| formula | space group | theory | remark | result | observed |
|---|---|---|---|---|---|
| Mo$_3$Se$_3$Tl | P6$_3$/m | r2SCAN | - | E above hull 0.0 meV/atom; cohesive energy (E$_{coh}$) 4.38 eV atom⁻¹; DOS at E$_F$ 0.017 per eV per atom; unrenormalized Sommerfeld coefficient γ$_0$ 0.28 mJ/(mol K²); density ρ 7.45 g/cm^3; ΔE$_f$ with SOC -0.561 eV atom⁻¹ | Sommerfeld coefficient 0.91 mJ/(mol K²) for Tl2Mo6Se6 (with about 6% of the Tl missing, from 1.3 to 10 K, by relaxation calorimetry, on a single crystal) |
| Ag$_4$Ba$_7$Pt | Cm | r2SCAN | - | E above hull 70 meV/atom; cohesive energy (E$_{coh}$) 2.92 eV atom⁻¹; DOS at E$_F$ 0.67 per eV per atom; unrenormalized Sommerfeld coefficient γ$_0$ 19.0 mJ/(mol K²); density ρ 5.23 g/cm^3; ΔE$_f$ with SOC -0.288 eV atom⁻¹ | - |
| Sr3Ni4Sn4 | I-43m | r2SCAN | - | E above hull 50 meV/atom; cohesive energy (E$_{coh}$) 3.80 eV atom⁻¹; DOS at E$_F$ 0.24 per eV per atom; unrenormalized Sommerfeld coefficient γ$_0$ 6.3 mJ/(mol K²); density ρ 6.55 g/cm^3; ΔE$_f$ with SOC -0.433 eV atom⁻¹ | - |
| Ga$_3$Mg$_4$Ni$_2$ | C2/m | r2SCAN | - | E above hull 48 meV/atom; cohesive energy (E$_{coh}$) 3.00 eV atom⁻¹; DOS at E$_F$ 0.30 per eV per atom; unrenormalized Sommerfeld coefficient γ$_0$ 6.30 mJ/(mol K²); density ρ 4.72 g/cm^3 | - |
| PtTh | Cmcm | r2SCAN | - | E above hull 0.0 meV/atom; cohesive energy (E$_{coh}$) 7.12 eV atom⁻¹; DOS at E$_F$ 0.61 per eV per atom; unrenormalized Sommerfeld coefficient γ$_0$ 2.88 mJ/(mol K²); density ρ 14.37 g/cm^3; ΔE$_f$ with SOC -1.311 eV atom⁻¹ | - |
| ScAg2Zn2 | Cm | r2SCAN | - | E above hull 67 meV/atom; cohesive energy (E$_{coh}$) 2.74 eV atom⁻¹; DOS at E$_F$ 0.29 per eV per atom; unrenormalized Sommerfeld coefficient γ$_0$ 3.40 mJ/(mol K²); density ρ 7.79 g/cm^3 | - |
| ErPt$_2$Sn | P6$_3$/mmc | r2SCAN | 4f levels left out | E above hull 0.0 meV/atom; DOS at E$_F$ 0.42 per eV per atom; unrenormalized Sommerfeld coefficient γ$_0$ 4.00 mJ/(mol K²); density ρ 14.18 g/cm^3; ΔE$_f$ with SOC -1.079 eV atom⁻¹ | - |
| Ca$_2$NbNiO$_6$ | P2$_1$/m | r2SCAN | - | E above hull 42 meV/atom; cohesive energy (E$_{coh}$) 5.89 eV atom⁻¹; DOS at E$_F$ 0.14 per eV per atom; unrenormalized Sommerfeld coefficient γ$_0$ 3.3 mJ/(mol K²); density ρ 4.80 g/cm^3 | - |
| Ca$_3$Ge$_2$In$_3$Rh | P$\bar{6}$2m | r2SCAN | - | E above hull 43 meV/atom; cohesive energy (E$_{coh}$) 3.62 eV atom⁻¹; DOS at E$_F$ 0.63 per eV per atom; unrenormalized Sommerfeld coefficient γ$_0$ 13.23 mJ/(mol K²); density ρ 5.78 g/cm^3 | - |
| MnSbTi | P4/nmm | r2SCAN | - | E above hull 0.0 meV/atom; cohesive energy (E$_{coh}$) 3.89 eV atom⁻¹; DOS at E$_F$ 0.43 per eV per atom; unrenormalized Sommerfeld coefficient γ$_0$ 3.00 mJ/(mol K²); density ρ 6.74 g/cm^3; ΔE$_f$ with SOC -0.403 eV atom⁻¹ | - |
| AsPd$_4$ | P$\bar{4}$2$_1$c | r2SCAN | - | E above hull 11 meV/atom; cohesive energy (E$_{coh}$) 4.15 eV atom⁻¹; DOS at E$_F$ 0.51 per eV per atom; unrenormalized Sommerfeld coefficient γ$_0$ 6.00 mJ/(mol K²); density ρ 10.74 g/cm^3 | - |
| BaCoGa4 | Pmma | r2SCAN | - | E above hull 81 meV/atom; cohesive energy (E$_{coh}$) 3.36 eV atom⁻¹; DOS at E$_F$ 0.41 per eV per atom; unrenormalized Sommerfeld coefficient γ$_0$ 5.76 mJ/(mol K²); density ρ 6.54 g/cm^3 | - |